| Formula | Space group | Case | Theory | Result | expt. |
|---|---|---|---|---|---|
| Sc8AsP3Sb4 | I4/mmm, No. 139 | - | mBEEF | calculated bandgap 0.00 eV | - |
| CaYO2(O2) | Cm, No. 8 | - | DFT-HSE06 | calculated bandgap 2.04 eV | - |
| W2MoTe2Se4 | P3m1, No. 156 | - | r²SCAN shifted to the HSE06 gap+SOC | calculated offset of the absorption onset above the band gap 0.76 eV; direct absorption onset at α = 10 μm⁻¹ 1.73 eV; direct absorption coefficient at 589 nm 18 per μm; ideal solar conversion efficiency of a 0.5 micron thick PV cell without phonon-assisted absorption 9.3 % | - |
| CoNi6Cu2 | P-6m2 | - | DFT-r2SCAN | cobalt electric field gradient (Vzz) 2.74 ×10²¹ V/m²; (Vxx − Vyy)/Vzz at the Co site 0.00; absolute value of eQV_zz/h at the cobalt nucleus 27.8 MHz; highest Co NQR frequency 5.97 MHz; copper electric field gradient (Vzz) -0.35 ×10²¹ V/m²; (Vxx − Vyy)/Vzz at the Cu site 0.00 | - |
| BiSc2RuO8 | Cmmm, No. 65 | - | DFT-r2SCAN | mean Bi Bader volume 13.4 Å^3; mean Sc Bader volume 8.4 Å^3; mean Ru Bader volume 9.9 Å^3; mean O Bader volume 13.2 Å^3 | - |
| CdZn2S3 | Cc | at 300 K | DFT-r2SCAN | lattice thermal conductivity κL in the a direction 11 W/m·K; lattice thermal conductivity κl in the b direction 9.8 W/m·K; lattice thermal conductivity along the c axis 11 W/m·K | - |
| Ti2C | P42/mnm, No. 136 | - | DFT-r2SCAN | calculated bandgap 0.00 eV | - |
| Ti3Al5 | I4/mmm, No. 139 | - | DFT-r2SCAN | ρλ along the worst axis 22.1 ×10⁻¹⁶ Ω m² | - |
| C24H22Mn3N28 | C2, No. 5 | - | r²SCAN+rVV10 | nearest-neighbour bond length d(N–H) 1.01 angstrom; nearest-neighbour bond length d(C–H) 1.08 angstrom; smallest nitrogen–nitrogen separation d_min 1.15 angstrom; nearest-neighbour bond length d(C–N) 1.29 angstrom; nearest-neighbour bond length d(Mn–N) 2.11 angstrom | - |
| Ni8IrS8 | Fm-3m, No. 225 | - | DFT-r2SCAN | N(EF) with SOC 0.68 per eV per atom; cohesion energy calculated with SO coupling 4.37 eV/atom | - |
| Ca2NiAg | Amm2, No. 38 | - | DFT-r2SCAN | imaginary part of the dielectric constant due to interband transitions at 3 eV 7.2; imaginary part of the dielectric constant due to interband transitions at 5 eV 1.8 | - |
| Ce2UP3 | P-3m1, No. 164 | - | r²SCAN+rVV10 | μ_0M_s 0.059 T; Fermi-level spin polarization -54 % | - |
| PdGe/SiGe(110) interface | - | - | r²SCAN with HSE06 band edges | n-SBH 0.693 eV; p-SBH 0.342 eV | - |
| Zr3Pd4Zn4 | Immm, No. 71 | - | DFT-r2SCAN | unscreened Drude plasma energy 4.21 eV; lowest of the three principal unscreened plasma energies 2.63 eV; lowest plasmon frequency 12.65 eV; localized surface plasmon resonance quality factor −ε1/ε2 at 633 nm 0.40; solar absorptance at zero transmittance 36 %; luminous transmittance T_lum for a 10 nm thin film 26 % | - |
| NaCu2TeCl8 | P-1, No. 2 | - | DFT-HSE06 | largest sphere-integrated Cu moment magnitude 0.36 μ_B | - |
| β-ZrNBr | - | H at an interstitial site, at the defect's most favorable μ limit | r²SCAN+rVV10 with HSE06 band edges | formation energy for EF in the middle of the band gap 1.00 eV | - |
| GeS | Cmc21, No. 36 | temperature: 300 | Boltzmann equation in r²SCAN+D4 | r²SCAN+rVV10 κl,avg at T = 300 K 6.6 W/m·K; lowest principal lattice thermal conductivity at 300 K from the phonon Boltzmann equation with r2SCAN force constants 2.28 W/m·K; max/min LTC anisotropy at 300 K (DFT-r2SCAN + BTE) 5.38; ⟨Γ/ω⟩ (phonon BTE, r2SCAN, 300 K) 1.24 %; relative coherence contribution to the lattice thermal conductivity at 300 K (BTE, r2SCAN) 1.16 % | GeS (Pnma): thermal conductivity 2 W/(m K) (single crystal, 298 K, approximate) |
| TlMg2InCl6 | C2/c, No. 15 | - | r²SCAN+rVV10 | Tl 6s electron count per atom (filled states) 2.0; band center ε_6s − E_VBM of occupied Tl states -3.68 eV; Tl 6p electron count per atom (filled states) 0.8; In 5s electron count per atom (filled states) 1.9; band center ε_5s − E_VBM of occupied In states -1.86 eV; In 5p electron count per atom (filled states) 0.8 | - |
| DyAu2Si2 | I4/mmm, No. 139 | - | DFT-r2SCAN | rms electron speed at EF 0.86 ×10⁶ m/s; electron–phonon coupling-weighted log-average phonon energy ħω_log 12 meV; root-mean-square phonon energy ħω_2 weighted by electron–phonon coupling 19 meV; EPC constant λ × second moment of the phonon energy ⟨ω²⟩ 150 meV²; median phonon energy weighted by α²F(ω)/ω 9.8 meV; ħω_max 61 meV | - |
| ZnFeRhO4 | Imma, No. 74 | - | r²SCAN+U | formation energy from the elements -1.48 eV/atom | - |
| kotulskite (PdTe) | - | - | PBEsol+SOC | plasma energy ħω_p 5.5 eV; rms electron speed at EF 0.59 ×10⁶ m/s; density of states at the Fermi level for both spins 0.70 per eV per atom; EPC constant λ 0.71; transport e-ph coupling strength (λtr) 0.76; λtr-weighted median phonon energy 9.8 meV | electron–phonon coupling constant 0.7 (polycrystal, by McMillan's formula, McMillan formula from Tc and a Debye temperature of 200 K) |
| AlPSe3 | C2/m, No. 12 | - | r²SCAN+rVV10 | mean Al Bader volume 6.0 Å^3; mean P Bader volume 23.5 Å^3; mean Se Bader volume 32.9 Å^3 | - |
| junction between ZnSTe (50% Te) and HgZnS (56.25% Hg) grown on ZnSe(001) | - | - | HSE06+SOC | conduction band offset Ec(Hg0.5625Zn0.4375S) − Ec(ZnS0.5Te0.5) -1.496 eV; valence band offset Ev(ZnS0.5Te0.5) − Ev(Hg0.5625Zn0.4375S) 0.747 eV; calculated energy gap of ZnS0.5Te0.5 2.149 eV; calculated energy gap of Hg0.5625Zn0.4375S 1.400 eV | - |
| CuGaAl4Se8 | P-42m, No. 111 | - | MPB, on r²SCAN with the gap of HSE06 | minimum waveguide pitch (two guides, λ = 1310 nm) 1421 nm | - |
| Pd2Al | Pnma | - | DFT-r2SCAN | calculated density 9.26 g/cc; energy above the lowest-energy combination of other phases -28 meV/atom; cohesive energy (E_coh) 4.76 eV/atom; total DOS at the Fermi energy 0.37 per eV per atom | density 9.339 g/cm³ (X-ray) |
| P21/m V2O5(001) on P63mc CdS(10-10) | - | - | r²SCAN+rVV10 | work of interfacial separation 0.250 J/m2; smallest cross-interface atomic separation 2.33 angstrom; interface dipole 0.904 eV | - |
| NO2 | P-1, No. 2 | at p = 2 GPa | DFT (LDA) | wavenumber of the lowest-lying optical phonon at the Brillouin zone centre (negative if imaginary) 115.3 cm-1 | - |
| La2Te4SO14 | P-1, No. 2 | - | DFT-r2SCAN | B/G 2.21; longitudinal wave velocity 3.59 km s⁻¹; transverse wave speed cT 1.91 km s⁻¹; Debye-averaged speed of sound 2.13 km s⁻¹; Debye temperature 253 K; minimum lattice thermal conductivity κ_min 0.66 W/m·K | - |
| ScZrTaO6 | P-31c, No. 163 | - | DFT-r2SCAN | directionally averaged hole effective mass (harmonic mean) 1.158 m0; G_VRH 91.37 GPa; modulus of elasticity (Hill average) 234.2 GPa; single-crystal elastic constant C11 360.1 GPa; single-crystal elastic constant C12 165.3 GPa | - |
| USiS | P4/nmm, No. 129 | (100) surface plane, 3.7 Å thick | DFT (LDA) | work function 4.70 eV | - |
| orthorhombic ZnSnN2 | Pna21, No. 33 | - | DFT-r2SCAN | calculated density 6.54 g/cc; energy above the lowest-energy combination of other phases -71 meV/atom; cohesive energy (E_coh) 3.67 eV/atom | - |
| Tutton salt Tl2Ni(SeO4)2·6H2O | - | - | r²SCAN+U | elastic constant C11 37.0 GPa; elastic constant C12 20.1 GPa; elastic constant C13 24.1 GPa; elastic constant C22 46.1 GPa; elastic constant C23 17.0 GPa; elastic constant C33 48.2 GPa | - |